Computed values

r2SCAN gives CeYS2 [#166] an energy above hull of 0.0 meV/atom, a cohesive energy of 5.82 eV/atom, a states at Fermi level of 0.64 per eV per atom, an unenhanced Sommerfeld coefficient of 6.04 mJ/(mol K²) and a density of 5.37 g/cm³.
r2SCAN+rVV10 predicts that Nd3Se4 [I-43d] has an energy above hull of 29 meV/atom, a states at Fermi level of 0.70 per eV per atom, an unenhanced Sommerfeld coefficient of 11.48 mJ/(mol K²) and a density of 7.07 g/cm³.
PBEsol+DMFT predicts that Mo2RuAl3 [#194] has an electronic heat capacity coefficient γ of 9.102 mJ/(mol K²).
r2SCAN predicts that PtAg5 [#189] has an energy above hull of 21 meV/atom, a cohesive energy of 3.35 eV/atom, a states at Fermi level of 0.27 per eV per atom, an unenhanced Sommerfeld coefficient of 3.90 mJ/(mol K²), a density of 12.04 g/cm³ and a formation energy with spin-orbit coupling of 0.002 eV/atom.
r2SCAN+rVV10 gives glassy HfO2-ZrO2 (40 mol% ZrO2, balance HfO2) (remark: a learned potential made the glass) a vibrational entropy at 300 K of 2.36 k_B per atom and a zero-point energy of 67.9 meV/atom.
r2SCAN gives Ca2TiO4 [Pnma] an isochoric heat capacity (50 K) of 15.4 J/(mol K), an isochoric heat capacity (100 K) of 54.6 J/(mol K), an isochoric heat capacity (200 K) of 108.5 J/(mol K), an isochoric heat capacity (298 K) of 135.1 J/(mol K), an isochoric heat capacity (600 K) of 161.7 J/(mol K) and an isochoric heat capacity (1000 K) of 170.1 J/(mol K).
r2SCAN predicts that Fe4Zn5 [I4/mmm] has an energy above hull of 13 meV/atom, a cohesive energy of 2.90 eV/atom, a states at Fermi level of 0.40 per eV per atom, an unenhanced Sommerfeld coefficient of 8.46 mJ/(mol K²) and a density of 7.92 g/cm³.
PBEsol+DMFT gives Co2AlSi [#225] (+1.6% biaxial strain in the (110) plane, other dimensions held) an electronic heat capacity coefficient γ of 23.132 mJ/(mol K²).
r2SCAN+rVV10 predicts that Sr2CaN [#71] has an energy above hull of 91 meV/atom, a cohesive energy of 3.25 eV/atom, a states at Fermi level of 0.53 per eV per atom, an unenhanced Sommerfeld coefficient of 5.04 mJ/(mol K²) and a density of 2.95 g/cm³.
r2SCAN predicts that Ag3IrCl6F2 [#12] has an energy above hull of 57 meV/atom, a cohesive energy of 2.91 eV/atom, a states at Fermi level of 0.52 per eV per atom, an unenhanced Sommerfeld coefficient of 14.8 mJ/(mol K²), a density of 5.03 g/cm³ and a formation energy with spin-orbit coupling of -0.809 eV/atom.
r2SCAN predicts that Y3Mg3PtCuAg [#174] has an energy above hull of 0.0 meV/atom, a cohesive energy of 3.84 eV/atom, a states at Fermi level of 0.79 per eV per atom, an unenhanced Sommerfeld coefficient of 16.83 mJ/(mol K²), a density of 5.90 g/cm³ and a formation energy with spin-orbit coupling of -0.514 eV/atom.
r2SCAN predicts that melt-quenched amorphous Ni50B38Ta12 (remark: a learned potential made the glass) has a vibrational entropy at 300 K of 2.73 k_B per atom and a zero-point energy of 58.8 meV/atom.
r2SCAN predicts that FeCo2Pt6 [#12] has an energy above hull of 43 meV/atom, a cohesive energy of 5.54 eV/atom, a states at Fermi level of 0.67 per eV per atom, an unenhanced Sommerfeld coefficient of 14.22 mJ/(mol K²), a density of 17.42 g/cm³ and a formation energy with spin-orbit coupling of -0.170 eV/atom.
r2SCAN gives Zr4CuP [#124] an energy above hull of 65 meV/atom, a cohesive energy of 5.63 eV/atom, a states at Fermi level of 0.81 per eV per atom, an unenhanced Sommerfeld coefficient of 11.46 mJ/(mol K²) and a density of 6.75 g/cm³.
r2SCAN gives YMg2Cu4 [#139] an energy above hull of 55 meV/atom, a cohesive energy of 3.44 eV/atom, a states at Fermi level of 0.52 per eV per atom, an unenhanced Sommerfeld coefficient of 8.54 mJ/(mol K²) and a density of 5.70 g/cm³.
r2SCAN predicts that Y4Ni3Ga [#25] has an energy above hull of 28 meV/atom, a cohesive energy of 4.60 eV/atom, a states at Fermi level of 0.62 per eV per atom, an unenhanced Sommerfeld coefficient of 11.68 mJ/(mol K²) and a density of 5.96 g/cm³.
r2SCAN+U gives V3O2F5 [Immm] an isochoric heat capacity (50 K) of 25 J/(mol K), an isochoric heat capacity (100 K) of 73 J/(mol K), an isochoric heat capacity (200 K) of 154 J/(mol K), an isochoric heat capacity (298 K) of 195 J/(mol K), an isochoric heat capacity (600 K) of 233 J/(mol K) and an isochoric heat capacity (1000 K) of 243 J/(mol K).
r2SCAN with the coupling to phonons predicts that CaRh2P2 [I4/mmm] (spin-orbit: if heavy) has a Sommerfeld coefficient γ in r2SCAN, with any correction for spin-orbit coupling of 11.21 mJ/(mol K²). In experiments on it, the Sommerfeld coefficient is 10.7 mJ/(mol K²) (by heat capacity, on single crystals).
r2SCAN+U predicts that Fe2RhO6 [#136] has an energy above hull of 108 meV/atom, a states at Fermi level of 0.19 per eV per atom, an unenhanced Sommerfeld coefficient of 4.14 mJ/(mol K²) and a density of 5.64 g/cm³.
PBEsol+DMFT predicts that Sc6ZrTiO2 [Cm] has an electronic heat capacity coefficient γ of 34.56 mJ/(mol K²).
r2SCAN predicts that Mg3Ru2PdSn3 [#189] has an energy above hull of 80 meV/atom, a cohesive energy of 3.76 eV/atom, a states at Fermi level of 0.42 per eV per atom, an unenhanced Sommerfeld coefficient of 9.00 mJ/(mol K²), a density of 7.69 g/cm³ and a formation energy with spin-orbit coupling of -0.244 eV/atom.
r2SCAN predicts that Ti2ZnSn [I4/mmm] has an energy above hull of 66 meV/atom, a cohesive energy of 3.85 eV/atom, a states at Fermi level of 0.69 per eV per atom, an unenhanced Sommerfeld coefficient of 6.48 mJ/(mol K²), a density of 6.83 g/cm³ and a formation energy with spin-orbit coupling of -0.325 eV/atom.
PET-MAD, harmonic, on a structure that the potential relaxed and DFT didn't gives Ag2ZnSnS3 [#4] a ratio of the lowest phonon gap's upper edge to its lower (1 if there is no gap) by a learned potential of 1.37, a zero-point energy by a learned potential of 29.7 meV per atom and a vibrational entropy at 298 K by a learned potential of 272.3 J/(mol K).
r2SCAN gives Hf(P2S6)2 [#88] a vibrational entropy (50 K) of 58 J/(mol K), a vibrational entropy (100 K) of 155 J/(mol K), a vibrational entropy (200 K) of 326 J/(mol K), a vibrational entropy (298 K) of 459 J/(mol K), a vibrational entropy (600 K) of 726 J/(mol K) and a vibrational entropy (1000 K) of 937 J/(mol K).
r2SCAN predicts that B2PSb [#160] has a lowest optical phonon at the zone centre (negative if imaginary) of 156.5 cm⁻¹, a mean linear thermal expansion coefficient at 300 K of 4.470 10⁻⁶/K, a thermal expansion coefficient across the c axis at 300 K of 4.935 10⁻⁶/K, a thermal expansion coefficient along the c axis at 300 K of 3.539 10⁻⁶/K, a mean Grüneisen parameter at 300 K of 0.901 and a heat capacity at constant pressure at 300 K of 68.36 J/(mol K).
r2SCAN predicts that LuCu4Al8 [I4/mmm] has an energy above hull of 3 meV/atom, a cohesive energy of 4.06 eV/atom, a states at Fermi level of 0.26 per eV per atom, an unenhanced Sommerfeld coefficient of 7.8 mJ/(mol K²) and a density of 5.58 g/cm³.
r2SCAN predicts that HfPbGe2O8 [#65] has a lowest optical phonon at the zone centre (negative if imaginary) of 68.58 cm⁻¹, a mean linear thermal expansion coefficient at 300 K of 4.449 10⁻⁶/K, a mean Grüneisen parameter at 300 K of 1.045, a heat capacity at constant pressure at 300 K of 225.0 J/(mol K) and an entropy at 298.15 K of 216.4 J/(mol K).
r2SCAN gives CuAgSb [F-43m] an energy above hull of 39 meV/atom, a cohesive energy of 3.06 eV/atom, a states at Fermi level of 0.33 per eV per atom, an unenhanced Sommerfeld coefficient of 2.31 mJ/(mol K²), a density of 8.34 g/cm³ and a formation energy with spin-orbit coupling of 0.041 eV/atom.
r2SCAN+U predicts that U4PuO10 [#166] has an energy above hull of 13 meV/atom, a states at Fermi level of 0.18 per eV per atom, an unenhanced Sommerfeld coefficient of 6.3 mJ/(mol K²), a density of 11.04 g/cm³ and a states at Fermi level with spin-orbit coupling of 0.21 per eV per atom.
r2SCAN gives Y2Ge3 [#127] an energy above hull of 79 meV/atom, a cohesive energy of 4.72 eV/atom, a states at Fermi level of 0.33 per eV per atom, an unenhanced Sommerfeld coefficient of 3.85 mJ/(mol K²) and a density of 6.01 g/cm³.
r2SCAN predicts that Zr3C2 [#12] has an energy above hull of 0.0 meV/atom, a cohesive energy of 7.34 eV/atom, a states at Fermi level of 0.38 per eV per atom, an unenhanced Sommerfeld coefficient of 4.45 mJ/(mol K²) and a density of 6.28 g/cm³.
r2SCAN gives YMnAu4 [#123] an energy above hull of 55 meV/atom, a cohesive energy of 4.07 eV/atom, a states at Fermi level of 0.30 per eV per atom, an unenhanced Sommerfeld coefficient of 4.32 mJ/(mol K²), a density of 13.61 g/cm³ and a formation energy with spin-orbit coupling of -0.574 eV/atom.